Within r²SCAN, Au4In2Sn (R-3m) is found to have a states at the Fermi level of 0.31 per eV per atom.
The W_{Ga} defect in gallium nitride was studied in DD-RSH-CAM (remark: further charges may be stable), where its transition level above valence band (+3/+2) equals 1.75 eV, its transition level below conduction band (+3/+2) equals 1.88 eV, its transition level above valence band (+2/+1) equals 2.17 eV and its transition level below conduction band (+2/+1) equals 1.46 eV.
Within r²SCAN, rhombohedral CrAu4Zn3 intermetallic (R-3m, #166) is found to have a field gradient Vzz (Cr) of 0.63 ×10²¹ V/m², a field gradient's asymmetry (Cr) of 0.96, a quadrupole coupling size (Cr) of 2.28 MHz and a highest NQR line (Cr) of 1.31 MHz.
orthorhombic Ni2AgSn intermetallic (Cmcm, #63) was studied in HISS, where its computed band gap equals 0.00 eV.
Within r²SCAN, orthorhombic SrCaZn3 intermetallic (Cmcm, #63) is found to have a colour CIELAB (L*) of 87, a colour CIELAB (a*) of 0.00, a colour CIELAB (b*) of 3 and a colour CIELAB (C*) of 3.
Within r²SCAN, tetragonal LiSc2Mg5 intermetallic (I4/mmm, #139) is found to have an energy of formation of -0.03 eV/atom.
tetragonal K2GaCl4F (P4/mmm, #123) was studied in r2SCAN+rVV10, where its quadrupole coupling size (Ga) equals 17.8 MHz, its highest NQR line (Ga) equals 8.92 MHz, its field gradient Vzz (Cl) equals 12.2 ×10²¹ V/m², its field gradient's asymmetry (Cl) equals 0.01, its quadrupole coupling size (Cl) equals 24.1 MHz and its highest NQR line (Cl) equals 12.1 MHz.
L10-ordered PtFe was studied in optB88-vdW (remark: not the ground state), where its net moment equals 0.00 μB/atom. Experimentally, it has a net moment of 1.7 μB/atom.